Calculated properties

formula	space group	system	theory	remark	result	experiment
tetragonal YbFe4Ge2	P4_2/mnm	(100) facet, 7.1 Å film	PBEsol	-	surface energy 1.99 J/m²	-
CsYGeBr6	P312	-	r2SCAN+rVV10 shifted to the HSE06 gap	-	refractive index at 589 nm (across c) 1.95; refractive index at 589 nm (along c) 1.90	-
NiAs-type IrSn	P6_3/mmc	-	r2SCAN	-	volume 19.4 Å³ per atom	volume 19.05 Å³/atom (diffraction)
Ca4GeP4	P42/nmc	at 300 K	r2SCAN	-	cubic forces at classical thermal displacements percent of harmonic 19; four phonon percent of heat carrying phonons scattering 5; tunnelling percent of conductivity 7	-
monoclinic Cu4BeZnGe2Se6Te2	Pm	-	vdW-DF3-opt2	doubtful: it includes the strain energy of another functional's geometry	energy of mixing from Cu2ZnGeSe3Te and Cu2BeGeSe3Te in the Cm structure 4.544 meV/atom	-
monoclinic SnW2O8	P2/c	electrons in the conduction band	HSE06 + spin-orbit coupling	-	Seebeck coefficient at 300 K (doping 1e+18 per cm³) -471 μV/K; Seebeck coefficient at 300 K (doping 1e+19 per cm³) -277 μV/K; Seebeck coefficient at 300 K (doping 1e+20 per cm³) -112 μV/K; Seebeck coefficient at 300 K (doping 1e+21 per cm³) -38 μV/K	-
monoclinic Co2SnGe	P2_1/c	-	r2SCAN	-	density 8.69 g/cm³; energy above competing phases 83 meV/atom; cohesive energy 4.09 eV/atom	-
YP2	P6/mmm	-	r2SCAN-L	-	calculated band gap 0.00 eV	-
tetragonal YSc2InP	P4/mmm	-	r2SCAN	-	density of states within about 0.4 eV of the Fermi level 0.462 states/eV per atom; highest zone-centre vibration of the computed cell 487.1 cm⁻¹	-
cubic BaSrCrTaO6	F-43m	at 2 GPa	HSE12	not the ground state	magnetic moment 0.30 μB per atom	-
cubic BeTe (beryllium telluride)	F-43m	-	r2SCAN + spin-orbit coupling	-	r2SCAN gap with the coupling 2.09 eV	band gap 2.8 eV
tetragonal Y2Bi	I4/mmm	-	r2SCAN+rVV10	-	unscreened plasma energy of free electrons 2.90 eV; least unscreened plasma energy over polarisations 2.08 eV; lowest plasmon 13.58 eV; sunlight absorbed by an opaque piece 57 %; daylight through a 10 nm film 41 %; width of hyperbolic range 0.00 eV	-
tetragonal Li4Pt2CdZn	P-4m2	-	r2SCAN	-	colour CIELAB (L*) 85; colour CIELAB (a*) 2; colour CIELAB (b*) 8; colour CIELAB (C*) 8	-
tetragonal BaIn2Ge2	I4/mmm	-	r2SCAN	-	field gradient Vzz (Ba) -1.27 ×10²¹ V/m²; field gradient's asymmetry (Ba) 0.00; quadrupole coupling size (Ba) 7.27 MHz; highest NQR line (Ba) 3.63 MHz; field gradient Vzz (In) -4.55 ×10²¹ V/m²; field gradient's asymmetry (In) 0.00	-
CaCd2P2	P-3m1	-	r2SCAN	-	distance to the next valence band 0.00 eV	-
CsSbCl6	C2/c	-	HSE06	-	calculated band gap 3.42 eV	-